Calculated properties

Calculations on gurimite (barium orthovanadate) (uniaxially strained by -1% along [1-100]) with DFT (LDA) yield a calculated energy gap of 3.63 eV. When unstrained Ba3V2O8 (R-3m) is measured, the band gap is 3.8 eV (powder, diffuse reflectance).
With DFT-HSE06, we obtain for InNaOSe [Pmc21] a calculated energy gap of 2.68 eV.
Calculations on the Al4NiRh2Ru (110) surface [P4mm] (film thickness 8.4 Å) with DFT-HSE06 yield a calculated energy gap of 0.00 eV.
With DFT-r2SCAN, we obtain for Al3AuPt2Zr3 [P-62m] a partial DOS of Zr 4d states at EF per eV and Zr atom of 0.73, a partial DOS of Pt 5d states at EF per eV and Pt atom of 0.20, a partial DOS of Au 5d states at EF per eV and Au atom of 0.071 and a partial DOS of Al 3p states at EF per eV and Al atom of 0.22.